Simulation summary

## tantalum oxide phosphate [#9]
r²SCAN results
centre wavenumber of the strongest Raman band: 50 1/cm
percent of the area under the Raman spectrum due to the strongest band: 61
Raman scattering efficiency S of the strongest mode: 1100 ×10⁻⁹ per cm per sr
summed Raman efficiency ΣS_i (all peaks): 1800 ×10⁻⁹ per cm per sr
average high-frequency dielectric constant ε∞: 3.68

## Ni2Ti3Si4 [#12]
r²SCAN results
reflectance (λ = 450 nm): 45 %
reflectance (λ = 550 nm): 47 %
reflectance (λ = 633 nm): 50 %
reflectance (λ = 650 nm): 50 %

## IrKRb2O6 [#225]
r²SCAN results
ΔEf: -1.09 eV atom⁻¹

## Sn2Cu5Ni [#25]
PBEsol results
N(E) within ~0.2 eV of EF: 0.342 states/eV per atom

## Ba2La2CoW2O12 [R-3m]
r²SCAN+U results
magnitude of e²qQ/h at the La site: 50.8 MHz
highest pure quadrupole resonance frequency of lanthanum: 10.9 MHz
EFG Vzz (Co): 10.2 ×10²¹ V/m²
EFG asymmetry (Co): 0.00
magnitude of e²qQ/h at the Co site: 104 MHz
highest pure quadrupole resonance frequency of cobalt: 22.3 MHz

## Al7Ag2YCa2 [#166]
r²SCAN results
reflectance (λ = 450 nm): 62 %
reflectance (λ = 550 nm): 58 %
reflectance (λ = 633 nm): 57 %
reflectance (λ = 650 nm): 57 %

## TiNb2AlC2 [P63/mmc]
optPBE-vdW results
volume: 13.3 Å3/atom

## Ti8CO4 [#115]
r²SCAN results
plasma frequency: 2.23 eV
root-mean-square Fermi velocity: 1.72 ×10⁵ m/s
ρλ: 19.4 ×10⁻¹⁶ Ω m²
minimum plasma energy ħω_p: 2.21 eV
ħω_p (max): 2.26 eV
resistivity–mean free path product along the best axis: 19.1 ×10⁻¹⁶ Ω m²

## C12H24CdCl6N4O2 [#2]
r²SCAN+rVV10 shifted to the HSE06 gap results
threshold energy for direct absorption of 1 per micrometer: 3.89 eV
computed absorption edge offset above Eg: 0.03 eV
threshold energy for direct absorption of 10 per micrometer: 5.04 eV
absorption coefficient at 589 nm from direct transitions: 0.00 per μm
ideal solar conversion efficiency of a 0.5 micron thick PV cell without phonon-assisted absorption: 0.1 %

## Fm-3m Ag(111) on P-1 Mg2V2O7(010)
r²SCAN+rVV10 results
minimum interfacial distance: 2.32 Å
interface dipole Δ: -0.49 eV

## Zr5AlPb2 [I4/mcm]
r²SCAN results
remark: metallic, and in good metals electrons carry most of the heat
B/G: 1.92
P-wave velocity VP: 4.66 km s⁻¹
transverse sound velocity: 2.58 km s⁻¹
mean sound speed: 2.87 km s⁻¹
Debye characteristic temperature: 304 K
minimum lattice thermal conductivity: 0.69 W/m·K

## SnAu4Ag3 [#139]
r²SCAN results
interband part of Im ε(ω) at a photon energy of 0.5 eV: 61
interband part of Im ε(ω) at a photon energy of 0.75 eV: 62
interband part of Im ε(ω) at a photon energy of 1 eV: 38
interband part of Im ε(ω) at a photon energy of 1.25 eV: 21
interband part of Im ε(ω) at a photon energy of 1.5 eV: 17
interband part of Im ε(ω) at a photon energy of 2 eV: 12

## GdTlNa2Cl6 [#148]
an estimate of Ce³⁺'s light (r²SCAN+U ΔSCF and a learned potential's force constants) results
predicted Stokes shift ΔS of the Ce³⁺ activator: 0.14 eV
estimated FWHM of each of the two Ce³⁺ emission bands at room temperature: 147 meV

## hexagonal tantalum heminitride [#162], (0001) in-plane biaxial strain of +1.5%
r²SCAN results
N(E) within ~0.2 eV of EF: 0.331 states/eV per atom
energy difference ΔE with respect to the unstrained lattice: 9.258 meV atom⁻¹
⟨σ∥⟩ (tension positive): 7.439 GPa

## celestine (strontium sulphate) [#62], (100) surface, O termination above Sr
r²SCAN results
energy of filled surface states above the top of the valence band: 0.41 eV
azimuthally averaged tensile surface stress: 0.6 N/m

## bismuth scandium oxide [#161]
HSE06 results
ion-clamped dielectric constant: 5.09
refr. index: 2.26
birefringence δ: 0.055
electronic zero-frequency reflectivity R(0): 0.149
electronic polarisability: 9.50 Å³ per formula unit

## AlPt3Ca2Ge4 [#115]
r²SCAN results
PDOS(EF) of calcium 3d orbitals per eV per atom of Ca: 0.29
PDOS(EF) of platinum 5d orbitals per eV per atom of Pt: 0.30
PDOS(EF) of aluminum 3p orbitals per eV per atom of Al: 0.16
PDOS(EF) of germanium 4s orbitals per eV per atom of Ge: 0.065
PDOS(EF) of germanium 4p orbitals per eV per atom of Ge: 0.41

## CuCo2Fe3P6O24 [#146]
r²SCAN+U results
conduction-band density-of-states effective mass: 5.9 mₑ
effective density of states at the conduction band edge at room temperature: 3.6e+20 per cm³
separation between the lowest conduction band and the next one of the same spin: 0.62 eV
E_CBM(opposite spin) − E_CBM: 0.31 eV
hole mass: 3.9 mₑ
hole DOS effective mass: 5.9 mₑ

## NaKS2O7 [#2]
r²SCAN + SOC results
VB spin splitting: 0.00 meV
α (VB spin splitting): 0.00 eV Å
spin splitting ΔCB: 0.00 meV
conduction-band spin-splitting coefficient α: 0.00 eV Å

## IrRh [#166]
r²SCAN results
CIE 1976 lightness: 91
CIELAB a*: -2
yellowness (b*): 2
CIE 1976 a,b chroma: 2

## MoAg2O2F4 [#12]
r²SCAN+rVV10 results
CBM effective mass: 5.90 mₑ

## IrNiCoTi [#47], (111) surface, IrNiCoTi termination above IrNiCoTi
r²SCAN results
vertical relaxation of surface iridium (negative towards the centre of the slab): -0.07 Å
vertical relaxation of surface cobalt (negative towards the centre of the slab): -0.03 Å
vertical relaxation of surface titanium (negative towards the centre of the slab): -0.06 Å
vertical relaxation of surface nickel (negative towards the centre of the slab): -0.05 Å

## In6IrBa [#123], neutral Ba-site vacancy (V_Ba)
r²SCAN results
change in total supercell magnetisation on introducing a vacancy: 0.00 μB

## MnCo3 [Cmcm]
r²SCAN results
compression modulus: 181 GPa